Computed values

## TaAl (space group #187)
r²SCAN results
lowest zone-center optical phonon frequency (negative if imaginary): 175.7 cm^-1
average linear thermal expansion coefficient at 300 K: 6.515 ppm/K
linear thermal expansivity normal to the c-axis at 300 K: 7.207 ppm/K
CTE ∥ c at 300 K: 5.130 ppm/K
Grüneisen constant γ at 300 K: 1.433
C_p(300 K): 46.68 J/(mol K)
observed: TaAl (phase not stated): linear thermal expansion coefficient = 11.43 10⁻⁶/K

## Al2SiSe (space group I-42d)
r²SCAN results
lowest zone-center optical phonon frequency (negative if imaginary): 103.1 cm^-1
average linear thermal expansion coefficient at 300 K: 4.894 ppm/K
Grüneisen constant γ at 300 K: 0.628
C_p(300 K): 86.96 J/(mol K)
S at 298.15 K: 105.00 J/(mol K)

## ScAlN2 (space group #10)
r²SCAN results
lowest zone-center optical phonon frequency (negative if imaginary): 162.9 cm^-1
average linear thermal expansion coefficient at 300 K: 9.201 ppm/K
Grüneisen constant γ at 300 K: 2.133
C_p(300 K): 72.76 J/(mol K)
S at 298.15 K: 56.28 J/(mol K)

## TiSi4C5 (space group #82)
GGA-PBEsol results
lowest zone-center optical phonon frequency (negative if imaginary): 285.0 cm^-1
average electronic part of the relative permittivity: 9.875
average linear thermal expansion coefficient at 300 K: 2.348 ppm/K
Grüneisen constant γ at 300 K: 0.647
C_p(300 K): 147.9 J/(mol K)
S at 298.15 K: 102.9 J/(mol K)

## PtP2 (space group #15)
GGA-PBEsol results
lowest zone-center optical phonon frequency (negative if imaginary): 104.2 cm^-1
average linear thermal expansion coefficient at 300 K: 4.934 ppm/K
Grüneisen constant γ at 300 K: 0.857
C_p(300 K): 62.58 J/(mol K)
S at 298.15 K: 70.68 J/(mol K)

## BeCdGe2As4 (space group I-4)
r²SCAN results
lowest zone-center optical phonon frequency (negative if imaginary): 71.25 cm^-1
average linear thermal expansion coefficient at 300 K: 6.369 ppm/K
Grüneisen constant γ at 300 K: 0.783
C_p(300 K): 181.76 J/(mol K)
S at 298.15 K: 249.20 J/(mol K)

## GeSiS4 (space group #82)
GGA-PBEsol results
lowest zone-center optical phonon frequency (negative if imaginary): 103.0 cm^-1
average electronic part of the relative permittivity: 5.867
Grüneisen constant γ at 300 K: 0.521
C_p(300 K): 128.22 J/(mol K)
S at 298.15 K: 159.66 J/(mol K)
isotropically averaged refractive index n(λ → ∞): 2.422

## Ti2S (space group P63/mmc)
r²SCAN results
lowest zone-center optical phonon frequency (negative if imaginary): 117.5 cm^-1
average linear thermal expansion coefficient at 300 K: 7.678 ppm/K
linear thermal expansivity normal to the c-axis at 300 K: 7.251 ppm/K
CTE ∥ c at 300 K: 8.532 ppm/K
Grüneisen constant γ at 300 K: 1.318
C_p(300 K): 67.35 J/(mol K)
observed: Ti2S (η): linear thermal expansion coefficient = 10.5 10⁻⁶/K (293 K)

## Ba2ScZrO6 (space group #225)
PET-OMAD-S (machine-learned potential) results
lowest zone-center optical phonon frequency (negative if imaginary): 44.73 cm^-1
average linear thermal expansion coefficient at 300 K: 7.190 ppm/K
Grüneisen constant γ at 300 K: 1.181
C_p(300 K): 216.4 J/(mol K)
S at 298.15 K: 270.2 J/(mol K)

## Ti2MoNi (space group #123)
GGA-PBEsol results
lowest zone-center optical phonon frequency (negative if imaginary): 115.0 cm^-1
average linear thermal expansion coefficient at 300 K: 8.388 ppm/K
linear thermal expansivity normal to the c-axis at 300 K: 9.684 ppm/K
CTE ∥ c at 300 K: 5.794 ppm/K
Grüneisen constant γ at 300 K: 1.579
C_p(300 K): 96.48 J/(mol K)

## SnSi5 (space group P3m1)
PET-OMAD-S (machine-learned potential) results
lowest zone-center optical phonon frequency (negative if imaginary): 57.80 cm^-1
average linear thermal expansion coefficient at 300 K: 1.345 ppm/K
linear thermal expansivity normal to the c-axis at 300 K: 1.998 ppm/K
CTE ∥ c at 300 K: 0.038 ppm/K
Grüneisen constant γ at 300 K: 0.193
C_p(300 K): 126.30 J/(mol K)

## Sc6Ga2N (space group #225)
r²SCAN results
lowest zone-center optical phonon frequency (negative if imaginary): 76.40 cm^-1
average linear thermal expansion coefficient at 300 K: 10.98 ppm/K
Grüneisen constant γ at 300 K: 1.362
C_p(300 K): 211.59 J/(mol K)
S at 298.15 K: 269.46 J/(mol K)

## CdY2Ag (space group #225)
GGA-PBEsol results
lowest zone-center optical phonon frequency (negative if imaginary): 64.32 cm^-1
average linear thermal expansion coefficient at 300 K: 12.73 ppm/K
Grüneisen constant γ at 300 K: 1.526
C_p(300 K): 102.16 J/(mol K)
S at 298.15 K: 189.72 J/(mol K)

## β-WB (space group #63)
GGA-PBEsol results
lowest zone-center optical phonon frequency (negative if imaginary): 156.5 cm^-1
average linear thermal expansion coefficient at 300 K: 5.534 ppm/K
Grüneisen constant γ at 300 K: 1.948
C_p(300 K): 38.48 J/(mol K)
S at 298.15 K: 41.62 J/(mol K)
observed: WB (I41/amd): linear thermal expansion coefficient = 6.9 10⁻⁶/K (293 to 2478 K, approximate), heat capacity = 33.52 J/(mol K) (298.16 K); WB (tetragonal, I41/amd): standard entropy = 33.1 J/(mol K) (298 K)

## Ba2CaSe3 (space group #164)
PET-OMAD-S (machine-learned potential) results
lowest zone-center optical phonon frequency (negative if imaginary): 64.18 cm^-1
average linear thermal expansion coefficient at 300 K: 14.79 ppm/K
linear thermal expansivity normal to the c-axis at 300 K: 21.51 ppm/K
CTE ∥ c at 300 K: 1.358 ppm/K
Grüneisen constant γ at 300 K: 1.445
C_p(300 K): 148.74 J/(mol K)

## monoclinic AlNbO4 (space group C2/m)
GGA-PBEsol results
lowest zone-center optical phonon frequency (negative if imaginary): 120.6 cm^-1
average linear thermal expansion coefficient at 300 K: 3.174 ppm/K
Grüneisen constant γ at 300 K: 0.714
C_p(300 K): 105.84 J/(mol K)
S at 298.15 K: 90.60 J/(mol K)
observed: heat capacity = 98.88 J/(mol K) (polycrystal, 273 K, DSC)